First-principles data

Q: What does r²SCAN give for AlB2N3 [Imm2]?
A: The lattice constant a is 2.724 Å, the lattice constant b is 8.176 Å, the lattice constant c is 3.914 Å, the density is 3.452 g/cm³ and the mean distance to the nearest neighbour is 1.615 Å.

In experiments on HfPtGe (Pnma), a = 6.607, b = 3.954, c = 7.625 Å (powder XRD, on the paper's own axes).
Q: What does r²SCAN give for HfPtGe [Pnma]?
A: The lattice constant a is 6.626 Å, the lattice constant b is 3.955 Å and the lattice constant c is 7.660 Å.

Experimentally, Al5C3N (P63mc) has a = 3.287, c = 21.59 Å (hexagonal) and a density of 3.039 g/cm³ (X-ray density, X-ray diffraction).
Q: What does r²SCAN give for Al5C3N [P63mc]?
A: The lattice constant a is 3.289 Å, the lattice constant c is 21.68 Å, the density is 3.023 g/cm³ and the mean distance to the nearest neighbour is 1.922 Å.

Task: estimate the r²SCAN result for Si substituting for O (4-fold site) in perovskite YTiO3 [Pnma] (1 in 24).
Answer: lattice constant a 5.453 Å, lattice constant b 8.242 Å, lattice constant c 5.381 Å, mean distance from the doped site to its 4 nearest neighbours 2.548 Å and change in volume per atom 5.115 %

Task: estimate the r²SCAN result for Pd3Se [Cmcm].
Answer: lattice constant a 7.675 Å, lattice constant b 5.588 Å, lattice constant c 6.214 Å, density 9.925 g/cm³, mean distance to the nearest neighbour 2.438 Å and shortest distance between two atoms 2.413 Å

Task: estimate the r²SCAN result for ordered Mg0.2Cd0.8S [I-4m2].
Answer: lattice constant a 4.129 Å and lattice constant c 29.11 Å

Q: What does r²SCAN give for Te on the P site in PRuSe [P21/c] (dopant: Te, 12.5%)?
A: The lattice constant a is 6.009 Å, the lattice constant b is 5.987 Å, the lattice constant c is 6.073 Å, the mean distance from the doped site to its 4 nearest neighbours is 2.542 Å and the change in volume per atom is 3.459 %.

Q: What does r²SCAN give for Ir6NbTi5 [Immm]?
A: The lattice constant a is 4.186 Å, the lattice constant b is 7.019 Å and the lattice constant c is 12.24 Å.